monoclinic AlNbO₄ in #12, sheared by +4.5% between the [100] and [010] axes by DD-RSH-CAM => calculated smallest direct gap 7.064 eV
monoclinic In₂Ti₃S₈ in #12 by HSE06 => calculated band gap 0.97 eV
chalcopyrite AgAlS2 in I-42d by PET-MAD-S 1.6 (machine-learned potential) => volume 21.3 Å³/atom; vs expt.: volume 20.80 Å³/atom (diffraction)
tetragonal CuCd₂InS₄ in #121 by r2SCAN => energy above hull 11 meV/atom, cohesive energy 3.25 eV/atom, density 4.75 g/cm³
Pt5InAs in P4/mmm, holes by r²SCAN + spin-orbit coupling (remark: The undoped crystal's own electrons and holes change the coefficient by 10 μV/K or more up to 10²⁰ per cm³ at 300 K, up to 10²¹ at 600 K and up to 10²¹ at 900 K, and the second set's often at heavier doping and lower temperature too. Those values, of which some even have their sign reversed, hang on the overlap, and on giving electrons and holes the same relaxation time. r2SCAN can close a real gap. HSE06 gives these bands no gap) => highest power factor over relaxation time (300 K) 0.36 ×10¹⁰ W/(m K² s), highest power factor over relaxation time (600 K) 0.70 ×10¹⁰ W/(m K² s), highest power factor over relaxation time (900 K) 0.41 ×10¹⁰ W/(m K² s)
monoclinic Sr₂Sn₂N in #11 by r²SCAN+rVV10 => elastic constant (C46) 9.7 GPa
BaGePoO6 in P-6c2 by r2SCAN => energy above hull 42 meV/atom, cohesive energy 4.51 eV/atom, density 6.13 g/cm³, formation energy with spin-orbit coupling -1.636 eV/atom
Fe3Pb2 in R-3m, (0001) surface by r2SCAN (remark: perhaps lowered by a distortion) => surface energy 0.64 J/m2